Compound; Symmetry; System; experimental value; Method; Remark; Result
Pd₃MoSe₈; R3̄; -; -; SevenNet-l3i5 (machine-learned potential); -; "Hill-averaged shear modulus GH 15.38 GPa; VRH Young's modulus 43.57 GPa; highest Gamma-point phonon wavenumber of the calculated cell 191.1 1/cm; PdSe₂–MoSe₂ mixing energy (Pbca endmembers as reference) -14.98 meV per atom; Poisson's ratio (Hill) 0.416; vL (polycrystal) 3.879 km/s"
NdTlS₂; R3̄m; antisite Nd on the Tl sublattice, defect formation energy minimized over growth conditions; -; r²SCAN+rVV10 with HSE06 band edges; further charges may be stable; defect formation energy E^f for a mid-gap Fermi level 1.39 eV
alpha-copper(II) orthovanadate; -; calculated at 600 K; -; r²SCAN; -; "frequency ω at which the normalized cumulative κL reaches 50% 83 1/cm; frequency ω at which the normalized cumulative κL reaches 90% 285 1/cm"
strontium peroxide (SrO₂); P4₂/mnm; -; SrO2 (I4/mmm): density = 4.78 g/cm³; r²SCAN; -; "convex hull distance ΔE_hull 84 meV per atom; E_coh 4.51 eV atom⁻¹; mass per unit volume 4.34 g cm⁻³"
Ga₄NAs₂P; R3m; external pressure of 2.5 GPa; -; GFN1-xTB (tight binding); -; average volume per atom 20 Å3/atom
(221)-oriented perovskite-type Rh₃PrB surface; -; -; -; r²SCAN; -; surface energy σ 2.1 J m⁻²
In₃Sr₇O₂; Cmmm; ε_[100] = +1%, uniaxial; -; r²SCAN; -; "density of electronic states g(E) within roughly 0.4 eV on either side of the Fermi level 0.417 states/eV per atom; strain energy 0.423 meV per atom; uniaxial stress σ (positive in tension) 0.525 GPa"
Ga₇AuCa₂; P4̄m2; -; -; r²SCAN; -; "interband contribution to ε2 at 0.5 eV 31; interband contribution to ε2 at 0.75 eV 32; interband contribution to ε2 at 1 eV 25; interband contribution to ε2 at 1.25 eV 28; interband contribution to ε2 at 1.5 eV 24; interband contribution to ε2 at 2 eV 27"
Zn₃Cd₂MgTe₆; P3m1; -; -; PBEsol; -; heat of formation -0.4 eV atom⁻¹
α-silicon nitride; P31c; interstitial P; -; DD-RSH-CAM; further charges may be stable; "E_ZPL (electron capture, initial charge +1) 4.14 eV; structural relaxation energy after a defect of charge +1 captures an electron 2.04 eV; mean energy of the phonons coupled to electron capture by a center of charge +1 58 meV; S (Huang–Rhys, lower bound) for e⁻ capture at q = +1 35.3; classical barrier for nonradiative electron capture in the +1 charge state 0.54 eV; free-to-bound emission peak (radiative electron capture, initial q = +1) 2.10 eV"
CdMgCs₂F₆; Fm3̄m; -; -; a hybrid's calculation of manganese's light (HSE06 ΔSCF on r²SCAN+U's structure, scaled to measurement); -; photon energy of Mn(II) emission 2.25 eV
CrMnAgCl₆; P3̄1c; -; -; r²SCAN+U; -; "convex hull distance ΔE_hull 9 meV per atom; mass per unit volume 3.49 g cm⁻³"